Task: give the experimental result for Si2Mo (I4/mmm, 6 atoms per cell, diffraction).
Answer: volume of the conventional unit cell 80.5 Å³

Q: What volume of the conventional unit cell has been measured for NaYbO2 (R-3m, hexagonal axes, Z = 3, 10 K, synchrotron powder X-ray diffraction)?
A: 159.5 Å³.

Task: give the experimental result for BaPtLa2O5 (P4/mbm, 18 atoms per cell).
Answer: volume of the conventional unit cell 283.2 Å³

Q: What volume of the conventional unit cell has been measured for LaMg2Ni9 (R-3m, hexagonal axes, 36 atoms per cell, single crystal, single-crystal X-ray diffraction)?
A: 501.3 Å³.

Task: give the experimental result for NdMn2Si2 (I4/mmm, Z = 2, diffraction).
Answer: volume of the conventional unit cell 169.9 Å³

Task: give the experimental result for NaSi2H8O8 (Pbcn, 76 atoms per cell, diffraction).
Answer: volume of the conventional unit cell 737.7 Å³

Task: give the experimental result for Cu2ZnSnSe4 (I-4, 16 atoms per cell).
Answer: volume of the conventional unit cell 366.5 Å³

Task: give the experimental result for NiFeMnGa (F-43m, 16 atoms per cell, powder X-ray diffraction).
Answer: volume of the conventional unit cell 195 Å³

Q: What volume of the conventional unit cell has been measured for NiB (Cmcm, Z = 4, diffraction)?
A: 64.16 Å³.

Q: What volume of the conventional unit cell has been measured for H4C6Br2NCl (P21/c, Z = 4, 296 K, diffraction)?
A: 802.7 Å³.

Task: give the experimental result for CeCu2Sn2 (CaBe2Ge2 type, P4/nmm, Z = 2).
Answer: volume of the conventional unit cell 208 Å³

Q: What volume of the conventional unit cell has been measured for Hg2GeSe4 (low-temperature tetragonal, I-4, Z = 2, 298 K)?
A: 363 Å³.

Q: What volume of the conventional unit cell has been measured for SnPHO4 (P21/c, Z = 4, diffraction)?
A: 360.7 Å³.

Q: What volume of the conventional unit cell has been measured for MgSO3(H2O)6 (Mg(H2O)6SO3 type, R3, hexagonal axes, 69 atoms per cell)?
A: 613.1 Å³.

Task: give the experimental result for Ho2Zn17 (R-3m, hexagonal axes, Z = 3, diffraction).
Answer: volume of the conventional unit cell 911.9 Å³

Task: give the experimental result for CeCrGe3 (P63/mmc, Z = 2, 295 K, diffraction).
Answer: volume of the conventional unit cell 187.4 Å³

Q: What volume of the conventional unit cell has been measured for CoP3 (skutterudite, Im-3, 32 atoms per cell)?
A: 457.7 Å³.

Task: give the experimental result for Pb3O4 (P42/mbc, 28 atoms per cell, diffraction).
Answer: volume of the conventional unit cell 522.8 Å³

Task: give the experimental result for RuSr2GdCu2O8 (Ru1212, P4/mmm, 14 atoms per cell, 298 K).
Answer: volume of the conventional unit cell 170.1 Å³

Task: give the experimental result for Mn2Zr (hexagonal, P63/mmc, Z = 4, X-ray diffraction).
Answer: volume of the conventional unit cell 180.1 Å³

Q: What volume of the conventional unit cell has been measured for Cs2UMo2O10 (Pbca, 120 atoms per cell, diffraction)?
A: 2372 Å³.

Task: give the experimental result for NdInAu (P-62m, 9 atoms per cell, diffraction).
Answer: volume of the conventional unit cell 212.8 Å³

Task: give the experimental result for TmIr4B4 (CeCo4B4 type, P42/nmc, Z = 2).
Answer: volume of the conventional unit cell 212.6 Å³

Q: What volume of the conventional unit cell has been measured for Zr2Se (Pnnm, Z = 12, diffraction)?
A: 716.6 Å³.

Task: give the experimental result for ZrSbIr (F-43m, 12 atoms per cell, polycrystal, 295 K, X-ray diffraction).
Answer: volume of the conventional unit cell 249.1 Å³

Q: What volume of the conventional unit cell has been measured for HgBC4N4 (Pbcm, 80 atoms per cell, diffraction)?
A: 1390 Å³.

Q: What volume of the conventional unit cell has been measured for Y5Ga3 (P4/ncc, Z = 4, diffraction)?
A: 827.4 Å³.

Q: What volume of the conventional unit cell has been measured for TbAsRuO (P4/nmm, 8 atoms per cell, 295 K, diffraction)?
A: 130.8 Å³.

Task: give the experimental result for C3H7O2N (P212121, Z = 4, 293 K, diffraction).
Answer: volume of the conventional unit cell 421.1 Å³

Task: give the experimental result for C9H4F4O (P1, 18 atoms per cell, 120 K, diffraction).
Answer: volume of the conventional unit cell 199.4 Å³

Q: What volume of the conventional unit cell has been measured for K2SO4 (orthorhombic beta-K2SO4 (olivine type), Pnma, Z = 4, powder X-ray diffraction)?
A: 434.7 Å³.

Task: give the experimental result for TiFe2 (P63/mmc, Z = 4).
Answer: volume of the conventional unit cell 155.2 Å³